[LDA] TaCo4Au (F-43m, #216): cell volume per atom = 11.9 A^3/atom
[r2SCAN] Sr3La4O9 (Cc, #9): cell volume per atom = 16.3 A^3/atom
[r2SCAN+U] ZnMn2O4 (I4_1/amd, #141): cell volume per atom = 10.8 A^3/atom [experiment: volume 10.80 Å³/atom (diffraction)]
[r2SCAN] Ca2LaIr2 (Immm, #71): cell volume per atom = 24.3 A^3/atom
[SevenNet-0 (machine-learned potential)] Cu2In2SO3 (Cm, #8): cell volume per atom = 15.1 A^3/atom
[r2SCAN+U] Ra2LaWO6 (R-3m): cell volume per atom = 16.6 A^3/atom
[r2SCAN] SmCuSn (P6_3/mmc, #194): cell volume per atom = 22.9 A^3/atom
[r2SCAN+rVV10] In2TeSe4 (I4/m): cell volume per atom = 28.5 A^3/atom
[optB88-vdW] TiWNiAl (F-43m, #216): cell volume per atom = 14.4 A^3/atom
[PBEsol] ZrPd8 (I4/mmm): cell volume per atom = 15.0 A^3/atom
[r2SCAN] CaY4Al5 (P4/mmm, #123): cell volume per atom = 23.8 A^3/atom
[r2SCAN] SrSn2Sb2 (R-3m, #166): cell volume per atom = 32.8 A^3/atom
[r2SCAN] In2Al3As4Sb (R3m): cell volume per atom = 26.4 A^3/atom
[PBEsol] grossite CaAl4O7: cell volume per atom = 12.4 A^3/atom [experiment: volume 12.40 Å³/atom (diffraction)]
[r2SCAN] Nb2AlC MAX phase (P6_3/mmc, #194): cell volume per atom = 14.5 A^3/atom
[r2SCAN+U] CaYMn2O6 (Pmc2_1, #26): cell volume per atom = 10.8 A^3/atom
[PET-OMat-S (machine-learned potential)] NiPt3Cu12 (Im-3m, #229): cell volume per atom = 12.5 A^3/atom
[HSE06] Cu2GaAsSe4 (I-4, #82): cell volume per atom = 23.4 A^3/atom
[MACE-MPA-0 (machine-learned potential)] Ce2NiGe (P2_1/m, #11): cell volume per atom = 22.7 A^3/atom
[rSCAN] TiCu2 (P6/mmm, #191): cell volume per atom = 13.0 A^3/atom
[r2SCAN] Ca2Pt2Au (C2/c, #15): cell volume per atom = 21.3 A^3/atom
[vdW-DF-cx] RbCuZrSe3 (Cmcm): cell volume per atom = 24.6 A^3/atom
[PBEsol] V12PbAs3 (Fm-3, #202): cell volume per atom = 13.5 A^3/atom
[PBEsol] RbNaPtC2 (P3m1, #156): cell volume per atom = 22.8 A^3/atom
[WC] SnTe3 (P4/mmm, #123): cell volume per atom = 31.1 A^3/atom
[HSE06] FeSn2 (P4/mmm, #123): cell volume per atom = 21.4 A^3/atom [experiment: FeSn2 (I4/mcm): volume 18.92 Å³/atom (295 K, diffraction)]
[r2SCAN] CaMg9Ni3 (C2/m, #12): cell volume per atom = 19.2 A^3/atom
[rVV10] alpha-MnS (Fm-3m, #225): cell volume per atom = 17.2 A^3/atom [experiment: volume 17.82 Å³/atom (diffraction)]
[r2SCAN] CoZn5 (P-62m, #189): cell volume per atom = 13.1 A^3/atom
[r2SCAN] CaScTaAu2 (I-4m2, #119): cell volume per atom = 22.9 A^3/atom
[SCAN] hexagonal WSi2 (P6222), +1% uniaxial strain along [0001]: cell volume per atom = 13.2 A^3/atom [experiment: unstrained WSi2 (I4/mmm): volume 13.48 Å³/atom (diffraction)]
[r2SCAN] Y2Fe2B2CN (P4mm, #99): cell volume per atom = 12.1 A^3/atom